NiVB₂O₆ [P1̄, No. 2] / r²SCAN+U / average phonon frequency of the Ni atoms: 216 cm^-1 / average phonon frequency of the V atoms: 319 cm^-1 / average phonon frequency of the B atoms: 875 cm^-1 / average phonon frequency of the O atoms: 530 cm^-1
Sb₂Se₂S [R3̄m, No. 166] / HSE06+D3 / average volume per atom: 25 Å^3/atom
V₂WS₆ [R3̄, No. 148] / r²SCAN+rVV10 / lowest zone-center optical phonon frequency (negative if imaginary): 15.69 cm^-1
Rh₂SmB₂C [I4/mmm, No. 139], (101) slab, Sm-terminated, with Rh beneath and, on the other side, Rh-terminated, with B beneath / r2SCAN meta-GGA / average surface formation energy: 2.24 J m-2 / tensile surface stress averaged over both faces and all in-plane directions: 1.5 N/m
ε-Cu3Sn [Pmmn] / r2SCAN meta-GGA / resistivity ρ at 300 K: 6 μΩ·cm; vs experiment: Cu3Sn (Cmcm): resistivity 8.93 μΩ cm (polycrystal, 295 K, van der Pauw)
Fe₂Ba₂LiN₃ [C2/c, No. 15] / r2SCAN meta-GGA / barium 5p occupation number per atom: 5.9 / centroid of the occupied Ba 5p PDOS (E_VBM = 0): -13.40 eV / iron 3d occupation number per atom: 6.4 / centroid of the occupied Fe 3d PDOS (E_VBM = 0): -3.15 eV / nitrogen 2p occupation number per atom: 4.5 / centroid of the occupied N 2p PDOS (E_VBM = 0): -3.53 eV
Fe₈NbTi₃ [R3m, No. 160] / r2SCAN meta-GGA / Nb magnetic moment: -0.68 μB
stibioclaudetite (SbAsO₃) / HSE06 hybrid DFT / electronic dielectric constant: 4.13 / optical index n: 2.03 / refractive index anisotropy (Δn): 0.127 / below-gap reflectance: 0.116 / high-frequency polarizability α∞: 9.67 Å³ per formula unit
Ir₅Y₁₁O₂₈ [P1, No. 1] / r2SCAN meta-GGA / volume scaling exponent of the magnetic moment: 0.03 / hydrostatic bulk modulus: 179 GPa
UMnAgSe₄ [Imma, No. 74] / HSE06 hybrid DFT / theoretical band gap in one spin channel: 2.33 eV
cubic double perovskite strontium aluminum niobate, at T = 300 K / r2SCAN meta-GGA / lattice thermal conductivity κL: 9.0 W/m·K / phonon thermal conductivity of the isotopically pure crystal: 9.0 W/m·K / lattice thermal conductivity κL for 100 nm grains: 7.5 W/m·K / phonon thermal diffusivity Dph: 3.3 mm²/s / volumetric heat capacity at constant volume: 2.71 MJ/(m³ K) / anharmonic phonon linewidth as a percentage of phonon frequency (weighted by heat capacity): 2.1
Li₂KAsO₄ [I4̄2m, No. 121] / r²SCAN shifted to the HSE06 gap / static index of refraction (electronic only): 1.64 / electronic dielectric constant: 2.68 / refractive index at 589 nm: 1.65 / birefringence Δn at long wavelengths: 0.013 / birefringence at a wavelength of 589 nm: 0.015 / νd: 59
OsBiY₂O₈ [Cmmm, No. 65] / r2SCAN meta-GGA / saturation magnetization: 0.056 T / spin polarization of the density of states at the Fermi level: 79 %
Mo2Pd3 [C2/m], (11-1) surface / r2SCAN meta-GGA / work function φ: 4.2 eV
NiKAsO₄ [R3̄, No. 148], temperature: 300, mass of: K, mass: 137.3 / Boltzmann equation in r²SCAN+U, with K's mass set to 137.3 / mean phonon Γ/ω at 300 K (r2SCAN+U BTE, atomic mass of one species altered): 2.17 % / interband tunnelling share of the lattice thermal conductivity at 300 K (Boltzmann equation, r²SCAN+U, modified mass for one element): 6.66 % / four-phonon scattering fraction for heat-carrying phonons at 300 K (BTE, r2SCAN+U, one element's mass changed): 8.0 % / mean free path above which phonons carry half of the heat at 300 K (Boltzmann transport equation, r²SCAN+U, altered mass for one element): 71.5 nm
TaLaCa₂O₆ [R3̄, No. 148] / DFT (PBEsol) / theoretical minimum direct band gap: 4.053 eV